1. Zr5Ga2Sb (Fmmm), neutral Ga interstitial, 32-atom cell: r2SCAN largest host-atom relaxation distance 0.549 Å
2. rutile SnO2 (P42/mnm): PBEsol atomic volume 12.2 Å3/atom; vs measured: volume = 11.92 Å³/atom (diffraction)
3. ScMgSn (No. 129), 119Sn Mössbauer resonance: r2SCAN Sn isomer shift relative to CaSnO3 or SnO2 1.84 mm/s, Sn quadrupole splitting -0.78 mm/s, EFG V_zz (Sn) 9.40 ×10²¹ V/m², Sn quadrupolar asymmetry parameter η_Q 0.00
4. Mg5Pd4Au (P4/mmm): r2SCAN mean net atomic charge of Mg from Bader analysis 1.59 e, mean net atomic charge of Pd from Bader analysis -1.60 e, mean net atomic charge of Au from Bader analysis -1.53 e